First-principles data

At the PBE+D3 level, spinel mercury chromium selenide (remark: D3 may have made this false) shows a spin moment at the Cr site of 2.79 μB. Measurements on HgCr2Se4 (Fd-3m) find an ordered moment of 3 μB (for Cr, 2 K, saturation magnetization per Cr ion).